| Formula | Symmetry | System | observed | Theory | Remark | Result |
|---|---|---|---|---|---|---|
| GaTeCl | P63mc | - | - | r2SCAN+D4 | - | electric field gradient Vzz at the Cl site 19.74 10²¹ V/m²; field-gradient asymmetry (Vxx − Vyy)/Vzz at the Cl nucleus 0.00; pure quadrupole resonance frequency of ³⁵Cl 19.49 MHz; ³⁵Cl quadrupolar coupling constant CQ 38.99 MHz |
| beta-cristobalite silicon dioxide | I-42d | +1% uniaxial strain along [001] | unstrained SiO2 (amorphous, fused quartz fiber): density = 2.2 g/cm³; unstrained SiO2 (β-cristobalite, I-42d): a = 5.07, c = 7.17 Å | GGA-PBEsol | - | a-axis lattice constant 4.986 angstrom; lattice constant c 7.426 angstrom; ρ 2.162 g/cc; mean nearest-neighbour (NN) spacing 1.621 angstrom; shortest center-to-vertex distance in the O coordination polyhedron 1.621 angstrom; largest O–ligand distance in the first coordination shell 1.621 angstrom |
| Ag(100)\|NiO\|NiO at −1.2% strain | - | - | - | PBE | - | work function 4.17 eV; ordering energy 110 meV; film stress × thickness 1.33 N/m; work of separation per unit area 0.806 J/m^2 |
| NaZnBN2 | I-4m2 | - | - | HSE | - | calculated electronic band gap 2.54 eV |
| LuNiIn | P-62m | - | - | r²SCAN | - | formation energy from the elements -0.53 eV/atom |
| Fe2Al5 | C2/m | - | - | r²SCAN | - | total magnetic moment per atom 0.00 μ_B/atom |
| CaYPdCu | P4/nmm | - | - | r²SCAN | - | ρ 5.71 g/cc; cohesive energy Ec 4.02 eV/atom; total DOS at the Fermi energy 0.587 per eV per atom |
| PdAl | P213 | - | a = 4.867 Å (FeSi type (B20), high-temperature phase); PdAl (rhombohedral, R-3): density = 7.75 g/cm³ (298 K, X-ray density, X-ray diffraction) | GGA-PBEsol | - | ρ 7.765 g/cc; mean nearest-neighbour (NN) spacing 2.547 angstrom; a-axis lattice constant 4.850 angstrom; ⟨dNN⟩ (Pd site, 7-fold coordination) 2.598 angstrom |
| RbK3Nb3SbO12 | R-3m | - | - | PBE0 | - | formation energy from the elements -2.33 eV/atom |
| ordered As2S1.5Se1.5 | Cm | freestanding sheet, 1 layer | - | PBE+D3(BJ) | - | cleaving energy 0.45 J/m^2 |
| In2AlAs3 | I-4m2 | - | - | PET-OMAD-S (machine-learned potential) | without LO-TO splitting | highest optical phonon frequency at Γ 338 cm^-1 |
| CsCeTa2O7 | P4/mmm | - | - | r²SCAN | - | formation energy from the elements -3.19 eV/atom |
| HgAl2O4 | P212121 | - | - | r²SCAN | - | cell volume per atom 13.2 Å3/atom |
| Ru: the Ru(0001) surface with 1 Cl, 1 O and 2 H added, structure 6dd0ca | - | - | - | PBEsol | - | E − E_start -0.15 eV |
| CaLaReO6 | Aea2 | - | - | r²SCAN | - | cell volume per atom 15.4 Å3/atom |
| NbTiMo2 | Cmmm | on the lattice of NbWMo2 | - | r²SCAN | - | calculated electronic band gap 0.00 eV |
| AgFeS2 | I-42d | - | - | r2SCAN+rVV10 | - | largest local moment 3.37 μ_B; saturation magnetic polarisation Js 0.00 T; energy gain of the FM state over the most stable alternative spin configuration -497 meV per magnetic atom |
| NaSb(BO3)2 | R-3 | - | - | r²SCAN | - | cell volume per atom 10.7 Å3/atom |
| ScTeBr | Pmmn | - | - | vdW-DF3-opt2 | - | formation energy from the elements -1.45 eV/atom |
| AlNi | R-3m | - | AlNi (CsCl structure, Pm-3m): resistivity = 9.8 μΩ cm (298 K); AlNi (Pm-3m): resistivity = 9.3 μΩ cm (300 K) | GGA-PBEsol | - | phonon-induced electrical resistivity parallel to the basal plane at 300 K 7.106 micro-ohm cm; phonon-limited resistivity along the c axis at 300 K 3.574 micro-ohm cm; electron-phonon coupling constant λ 0.192; electron mean free path at 300 K 18.52 nm |
| Li4Al4Si3 | Immm | - | - | GGA-PBEsol | - | cell volume per atom 15.7 Å3/atom |
| TiCrB2 | Pmc21 | - | - | r²SCAN | - | modulus of rigidity 224 GPa; modulus of elasticity 522 GPa |
| Sr7W4O19 | C2/c | - | - | r²SCAN | - | ρ 6.88 g/cc; ΔE vs. competing phases 3 meV per atom; cohesive energy Ec 6.23 eV/atom |
| CuFeCr4Se8 | F-43m | - | - | r²SCAN | - | ρ 5.58 g/cc; ΔE vs. competing phases -13 meV per atom; cohesive energy Ec 3.78 eV/atom |
| w-aluminum nitride | - | +1% biaxial strain in the (0001) plane | - | r²SCAN | - | electron effective mass 0.31 m₀ |
| PtZnO2 | P4/nmm | freestanding sheet, 2 layers | - | rev-vdW-DF2 | - | cleaving energy 0.49 J/m^2 |
| NiFeVO4 | Cm | - | NiFeVO4 (spinel, Fd-3m): saturation moment per atom = 0.1 μB | r2SCAN+U | - | largest local moment 3.71 μ_B; saturation magnetic polarisation Js 0.48 T; energy gain of the FM state over the most stable alternative spin configuration -74 meV per magnetic atom |
| antimony(III) fluoride | C2/c | - | SbF3 (Ama2): optical gap = 4.3 eV (UV-vis-NIR absorption edge) | HSE06+D3 | - | calculated electronic band gap 5.13 eV |
| CsRb4Au5 | I4/m | - | - | GGA-PBE | - | calculated min. direct gap 2.28 eV |
| Fe2MoAl | Fm-3m | - | - | r²SCAN | - | cell volume per atom 13.0 Å3/atom |
| AlWRuC | P-6m2 | - | - | r²SCAN | - | density of states N(E) averaged over approximately EF ± 0.2 eV 0.460 states/eV per atom |
| LaRhP | P-6m2 | - | - | PBEsol with the coupling to phonons | - | γ 10.97 mJ/(mol K²) |